| formula | symmetry | theory | remark | result | measured |
|---|---|---|---|---|---|
| monoclinic Mo2Nb2O11 | C2/m | HSE06 | - | theoretical smallest direct band-gap energy Eg,dir 4.01 eV; theoretical Eg (with SOC) 3.16 eV | - |
| BaCd(SeO3)2 | Pnma | HSE06 | - | theoretical smallest direct band-gap energy Eg,dir 4.66 eV; theoretical Eg (with SOC) 4.63 eV | - |
| K2LiIrF6 | Fm-3m | HSE06 | - | theoretical smallest direct band-gap energy Eg,dir 4.60 eV; theoretical Eg (with SOC) 4.33 eV; theoretical spin-orbit-corrected direct band-gap energy 4.33 eV | - |
| orthorhombic In2GeSe4 | I222 | r²SCANh | - | theoretical smallest direct band-gap energy Eg,dir 2.26 eV; theoretical Eg (with SOC) 1.92 eV; ρ_calc 4.80 g cm⁻³; energy above the lowest-energy combination of other phases 114 meV/atom | - |
| monoclinic MgBiNaS3 | P21/m | r2SCAN | - | theoretical smallest direct band-gap energy Eg,dir 2.10 eV; theoretical Eg (with SOC) 1.37 eV | - |
| orthorhombic AmMnCsSe3 | Cmcm | HSE06 | - | theoretical smallest direct band-gap energy Eg,dir 1.52 eV | - |
| monoclinic SmNd2Tl3Se6 | C2/m | HSE06 | 4f levels left out | theoretical smallest direct band-gap energy Eg,dir 2.37 eV; theoretical Eg (with SOC) 1.61 eV; theoretical spin-orbit-corrected direct band-gap energy 2.19 eV | - |
| monoclinic CuBiKCl6 | C2 | r²SCAN+rVV10 | - | theoretical smallest direct band-gap energy Eg,dir 1.15 eV; theoretical Eg (with SOC) 1.09 eV | - |
| AcSBr | P21/c | HSE06 | - | theoretical smallest direct band-gap energy Eg,dir 4.21 eV; theoretical Eg (with SOC) 4.13 eV; theoretical spin-orbit-corrected direct band-gap energy 4.18 eV | - |
| monoclinic lead selenate | P21/c | HSE06 | - | theoretical smallest direct band-gap energy Eg,dir 5.07 eV; theoretical Eg (with SOC) 4.71 eV | band gap 4.3 eV (powder, diffuse reflectance) |
| rhombohedral BiAg3Se3 | R3c | HSE06 | - | theoretical smallest direct band-gap energy Eg,dir 1.65 eV; theoretical Eg (with SOC) 0.70 eV | - |
| orthorhombic silver zinc tin sulfide | C2221 | HSE06 | - | theoretical smallest direct band-gap energy Eg,dir 1.78 eV | - |